Calculated properties

rock salt GdN, structure relaxed at the r²SCAN level by HSE06 -> calculated band gap Eg 0.0 eV [lab value: GdN (Fm-3m): band gap = 0.95 eV (film, 95 nm, optical absorption)]